DFT results

Formula  Space group  System  measured  Theory  Volume per atom [Å³/atom]
orthorhombic ErMn2O5  Pbam, no. 55  -  volume 10.78 Å³/atom (diffraction)  r²SCAN+U  10.8
tetragonal SrPd2GeP  I4mm, no. 107  -  -  r²SCAN+SOC  18.7
ScIrCoAl  F-43m  -  -  HSE06  14.0
hexagonal Nb2FeCo3  P63/mmc, no. 194  -  -  r2SCAN  13.1
triclinic HgNiPaSe3  P-1, no. 2  -  -  r²SCAN+rVV10  28.1
hcp elemental rhodium  -  at 4 GPa  Rh (Fm-3m) at ambient pressure: volume 13.75 Å³/atom (diffraction)  GFN1-xTB (tight binding)  14.1
rhombohedral ZrNb2WC4  R3m, no. 160  -  -  r²SCAN+rVV10  11.3
orthorhombic Nb3SnC  Cmcm, no. 63  +1% biaxial strain in the (100) plane  -  PET-OMat-S (machine-learned potential)  16.7
Mn2OF2  C2/c  -  -  r²SCAN+U  12.6
hexagonal Ba3(BO3)(PO4)  P63mc, no. 186  -  -  r2SCAN  16.2
Ag3AsSe4  P-43m  -  -  r2SCAN  26.2
orthorhombic Co14NiPt  Amm2, no. 38  -  -  r2SCAN  11.0
MgCoTi(PO4)3  R3c  -  -  r²SCAN+U  11.9
tetragonal TiTaZrAl5  P4/mmm, no. 123  -  -  r²SCAN+rVV10  16.6
tetragonal TaAu5  P4/mmm, no. 123  -  -  r2SCAN  17.5
Mg2Ru2SnGe  P4mm  -  -  r2SCAN  18.6
L11 PtAg  R-3m, no. 166  -  -  vdW-DF-C09  15.8
orthorhombic Sr3SiAs4  Pnma, no. 62  -  -  r²SCAN+rVV10  26.6
tetragonal Pd14AgSn  P4/mmm, no. 123  -  -  r2SCAN  15.3
tetragonal MgCoRu2C  P4/mmm, no. 123  -  -  r2SCAN  12.4
tetragonal ScHf2Ir3  P4/mmm, no. 123  -  -  r2SCAN  17.1
MgZnC2N4  R-3m  1 + 1 superlattice  -  HSE06  10.8
Cr3Rh13  Amm2  -  -  PBEsol  13.2
tetragonal Ti2CrIr2CuGa2  P-4m2, no. 115  -  -  MACE-MPA-0 (machine-learned potential)  14.2
tetragonal Nb4FeSi3  I4/mcm, no. 140  -  -  r2SCAN  15.1
rhombohedral LiBa3RuO6  R-3c, no. 167  -  -  r2SCAN  15.5
monoclinic barium aluminum oxide  C2, no. 5  -  BaAl2O4 (P6322): volume 14.88 Å³/atom (diffraction)  PET-OMat-S (machine-learned potential)  15.4
orthorhombic Ba4SeTe3  Cmmm, no. 65  -  -  PBEsol  40.1
tetragonal TaNb2Mo3  P4/mmm, no. 123  -  -  HSE06  16.5
trigonal HfZrTaS6  P3m1, no. 156  at 2 GPa  -  r²SCAN+D3(BJ)  20.4
tetragonal CsAgMgTe2  I-4m2, no. 119  -1.5% uniaxial strain along [100]  -  PBEsol+D3  31.3
Nb6PtAl  Pm-3  -  -  optPBE-vdW  17.6